formula & symmetry & functional & result & experiment \\
\hline
MgTa$_{2}$O$_{6}$ & Pbcn & DFT-r2SCAN & shear modulus μ 83.8 GPa; E 213 GPa; Poisson ratio 0.27; density 7.84 g/cm3; inverse volume compressibility 155 GPa; universal anisotropy index A^U 0.19 & MgTa2O6 (P42/mnm): bulk modulus 205.8 GPa (powder, high-pressure synchrotron X-ray diffraction) \\
Ba$_{2}$OTe & P4/nmm & r2SCAN+rVV10 & shear modulus μ 18 GPa; E 47 GPa & - \\
Y3AlS6 & Cmc21 & r2SCAN+rVV10 & shear modulus μ 34 GPa; E 87 GPa & - \\
ScTaPt$_{6}$ & P4/mmm & DFT-r2SCAN & shear modulus μ 118 GPa; E 306 GPa; Poisson ratio 0.29; density 18.5 g/cm3; inverse volume compressibility 247 GPa; universal anisotropy index A^U 0.18 & - \\